DFT results

At the GGA-PBEsol level, ZrTaSiGe3 [No. 25] ((1+1) SL) shows a volume of 16.4 Å³ per atom.

At the rVV10 level, HgI2 [Cmc21] shows a volume of 39.3 Å³ per atom. Experimentally, HgI2 (Cmc21) has a volume of 40.75 Å³/atom (diffraction).

At the r²SCAN level, Ba3Zn2Sn4 [No. 12] (biaxially strained by -1% in the (001) plane) shows a volume of 32.4 Å³ per atom.

At the r2SCAN+U level, GeV3O9 [No. 9] shows a volume of 13.2 Å³ per atom.

According to GGA-PBEsol, SnNi3Au3In3 [No. 156] has a volume of 18.7 Å³ per atom.

At the r2SCAN+U level, rhombohedral FeF3 [No. 167] shows a volume of 12.8 Å³ per atom. In experiments on FeF3 (R-3c), the volume is 12.98 Å³/atom (diffraction).

At the r²SCAN level, ScMo(BO3)2 [No. 15] shows a volume of 10.0 Å³ per atom.

At the r²SCAN level, MgZrPt [No. 62] shows a volume of 19.2 Å³ per atom.

At the r²SCAN level, HfMo2Al2 [No. 127] shows a volume of 16.4 Å³ per atom.

According to r²SCAN, HfV2Ga4 [No. 139] has a volume of 15.3 Å³ per atom.

At the GGA-PBEsol level, MgCN2 [No. 166] shows a volume of 10.8 Å³ per atom.

At the r²SCAN level, CeY3N4 [No. 13] shows a volume of 15.1 Å³ per atom.

According to r²SCAN, Ba2Ga3Sn [No. 25] has a volume of 30.4 Å³ per atom.

According to r²SCAN, PaRuGe [No. 62] has a volume of 19.2 Å³ per atom.

According to r²SCAN, Ca6MgZn2 [No. 71] has a volume of 32.9 Å³ per atom.

At the GGA-PBEsol level, LaNi2P2 [No. 139] (5 GPa) shows a volume of 14.4 Å³ per atom. In experiments on LaNi2P2 (I4/mmm) at ambient pressure, the volume is 15.47 Å³/atom (diffraction).

At the GGA-PBEsol level, ZrTiPd2 [P4/mmm] shows a volume of 16.6 Å³ per atom.

At the r2SCAN+SOC level, ScRhSi [No. 62] shows a volume of 15.9 Å³ per atom.

According to r²SCAN, Pb2Pa2O7 [No. 65] has a volume of 15.5 Å³ per atom.

At the AM05 level, Nb3Te [No. 223] shows a volume of 17.9 Å³ per atom.

According to r²SCAN, YIn3O3 [No. 36] has a volume of 18.5 Å³ per atom.

According to r²SCAN, PbCdSe2 [No. 156] has a volume of 33.7 Å³ per atom.

According to PET-OMAD-S+D3(BJ) (machine-learned potential), ScBiSe3 [P21/m] has a volume of 25.1 Å³ per atom.

According to MS-PBEl, fluorite-type SnO2 [No. 225] has a volume of 11.1 Å³ per atom. In experiments on SnO2 (P42/mnm), the volume is 11.92 Å³/atom (diffraction).